First-principles data

C6Al2Cl10N2S4 (P-1), at 6 GPa | r2SCAN+rVV10 (remark: doubtful) | hole effective mass (harmonic mean over directions) 3.493 m_e
matlockite-type barium fluoride chloride | r2SCANh | compression modulus 47 GPa [experiment: bulk modulus 45 GPa (powder, high-pressure X-ray diffraction)]
copper silver sulfide (Pnma, orthorhombic), S-site P, in the growth that favours it most | r2SCAN with HSE06 band edges | defect formation energy of the 0 charge state for EF at the valence band edge 1.73 eV | defect formation energy of the -1 charge state for EF at the valence band edge 1.76 eV
(110)-oriented Mg2TiRh5B2 surface (P4/mbm, tetragonal), terminated by half a plane of Ti, with MgRh2 beneath | r²SCAN | E_surf 2.33 J m⁻²
Mg4TiIn5 (P4/mmm, tetragonal) | r²SCAN | plasma frequency ωp 5.19 eV | root-mean-square Fermi velocity 7.17 ×10⁵ m/s | figure of merit ρ0λ 14.8 ×10⁻¹⁶ Ω m² | min. plasma freq. 3.51 eV | maximum plasma frequency 5.85 eV | ρλ product along the best axis 12.3 ×10⁻¹⁶ Ω m²
Sc4PtGaO (Cmcm, orthorhombic) | r²SCAN | electronic density of states N(EF) with SO coupling 0.62 per eV per atom
monolayer α-In2Se3 (tetrahedral In down)/Au(111) | r2SCAN+rVV10 with HSE06 band edges (remark: this method failed a lab check: a barrier's change between two contacts, against spectra) | n-type barrier height 0.510 eV | p-type barrier height 1.03 eV
Fe4RhIr (C2/m, monoclinic) | r²SCAN | Js 2.11 T | spin polarization at the Fermi level -49 %